Simulation summary

Formula & Symmetry & Functional & Result & lab value \\
\hline
CsSc5S8 & C2/m & r2SCAN & mean on site force constant (Cs) 26 N/m; mean on site force constant (Sc) 142 N/m; mean on site force constant (S) 115 N/m & - \\
Sr2Fe2O5 & Ima2 & r2SCAN+U & volume 13.6 Å³ per atom & volume = 13.57 Å³/atom (diffraction) \\